Computed values

With r2SCAN meta-GGA, we obtain for Sc2FeNiGa4 in Amm2 a resistivity times mean free path along worst axis of 23.3 ×10⁻¹⁶ Ω m² and a spin polarisation of current of 38 %.

When unstrained Bi4O7 (P-1) is measured, the band gap is 1.82 eV (powder, UV-vis diffuse reflectance). Calculations on Bi4O7 in P-1, triclinic (biaxially strained by +2% in the (001) plane) with HSE12+SOC yield a calculated band gap of 2.47 eV.

With r2SCAN with spin–orbit coupling, we obtain for NH4TcO4 in I41/a a r2SCAN gap with the coupling of 3.80 eV.

Calculations on P63/mmc Lu(10-10) on I41/a BaAu2O4(100) with r2SCAN+rVV10 with HSE06 band edges (remark: this method failed a lab check: a barrier's change between two metals on one substrate) yield an electron barrier of 1.04 eV and a hole barrier of 1.96 eV.

Calculations on Pb2Si3C2Ge3 in R3m, rhombohedral with PET-MAD-S 1.6 (machine-learned potential) yield a formation energy of 0.53 eV per atom.

With r2SCAN+rVV10, we obtain for a neutral Te vacancy in hexagonal GaTe in P63/mmc (Te-rich) a unrelaxed formation energy of 3.26 eV and a change of net moment of 0.0 μB.

Calculations on Ba3PuZr2O9 in P-3m1 with r2SCAN meta-GGA yield a net magnetic moment of 0.00 μB per atom.

With rVV10, we obtain for C20H20F6O4PS12 in P-1, triclinic (+1.5% axial strain along [010] at fixed cross-section) a density of states within about 0.4 eV of the Fermi level of 0.069 states/eV per atom.

With vdW-DF-C09, we obtain for Hf2TaMn3 in R-3m, rhombohedral a net magnetic moment of 0.41 μB per atom.

Calculations on YIn2Sn in I-4m2, tetragonal with r2SCAN meta-GGA yield an electrons per atom (filled shells, Sn 5s) of 1.4, a band centre from the Fermi level (filled shells, Sn 5s) of -7.13 eV, an electrons per atom (filled shells, Sn 5p) of 2.6 and a band centre from the Fermi level (filled shells, Sn 5p) of -2.79 eV.

Calculations on Na5Fe3As2O10 in P1 with r2SCAN+U yield a bulk modulus of 91 GPa.

With r2SCAN meta-GGA, we obtain for Co4IrGa5 in P4/mmm, tetragonal a mean interband ε2 from 800 to 2500 nm of 23.

Measurements on PdCu3 (Fm-3m) at ambient pressure find a band gap of 0 eV (a metal, no gap). With r2SCAN-L, we obtain for L12 PdCu3 (4.5 GPa) a calculated band gap of 0.00 eV.

Calculations on HfSiS(001) on a Ru(0001) substrate with r2SCAN+rVV10 yield a work of separation of 2.19 J/m², a shortest distance across of 2.28 Å and a contact potential of -0.360 eV.

In experiments on NbFeSb (F-43m), the thermal conductivity is 17 W/(m K) (polycrystal, 295 K). Calculations on NbFeSb in F-43m, cubic with PET-MAD-S 1.6 (machine-learned potential) yield a mean lattice thermal conductivity at 300 K of 28.12 W/(m K) and a mean lattice thermal conductivity at 300 K with a single isotope of each element of 28.43 W/(m K).

Calculations on hexagonal Ta2N(11-21) in P-31m, trigonal (N termination above 3 Ta) with r2SCAN meta-GGA yield a work function of 4.10 eV.

With r2SCAN+U, we obtain for TiV2O6 in C2/m, monoclinic a field gradient Vzz (Ti) of 4.76 ×10²¹ V/m², a field gradient's asymmetry (Ti) of 0.26, a quadrupole coupling size (Ti) of 28.4 MHz, a highest NQR line (Ti) of 6.05 MHz, a field gradient Vzz (V) of 6.16 ×10²¹ V/m² and a field gradient's asymmetry (V) of 0.05.

With r2SCAN meta-GGA, we obtain for AlNbO4 in Pnc2 (+1.6% uniaxial strain along [100]) a lowest optical phonon at the zone centre (negative if imaginary) of 149.1 cm⁻¹.

Calculations on RaSr3Mn4O12 in P-6m2, hexagonal with r2SCAN meta-GGA yield a Curie Weiss temperature of -387 K.

Calculations on Sr2Pt2Sn3 in C2/m, monoclinic with r2SCAN meta-GGA yield a unscreened plasma energy of free electrons of 3.94 eV, a least unscreened plasma energy over polarisations of 3.30 eV, a lowest plasmon of 12.07 eV, a plasmonic quality −ε1/ε2 at 633 nm of 0.24, a sunlight absorbed by an opaque piece of 41 % and a daylight through a 10 nm film of 28 %.

Calculations on InCl in P63/mmc, hexagonal with PET-OMat-S (machine-learned potential) yield a lowest optical phonon at the zone centre (negative if imaginary) of -54.94 cm⁻¹.

Calculations on Co3S8 in R-3 with r2SCAN meta-GGA yield a log moment slope with log volume of 2.83 and a hydrostatic bulk modulus of 100 GPa.

Calculations on BaNd2PdO5 in P4/mbm, tetragonal with r2SCAN meta-GGA yield a mean on site force constant (Ba) of 73 N/m, a mean on site force constant (Nd) of 218 N/m, a mean on site force constant (Pd) of 387 N/m and a mean on site force constant (O) of 156 N/m.

With HSE06 hybrid DFT, we obtain for La2FeTe in R-3m, rhombohedral a density of states within about 0.2 eV of the Fermi level of 0.450 states/eV per atom, a spin polarisation near the Fermi level of -6.29 %, a shear modulus (Hill average) of 19.57 GPa, a Young's modulus (Hill average) of 51.16 GPa, an elastic constant C11 of 69.96 GPa and an elastic constant C12 of 22.94 GPa.